When Nd2NiO4 (Cmce, Z = 4, diffraction) is measured, the unit cell volume is 365 Å³.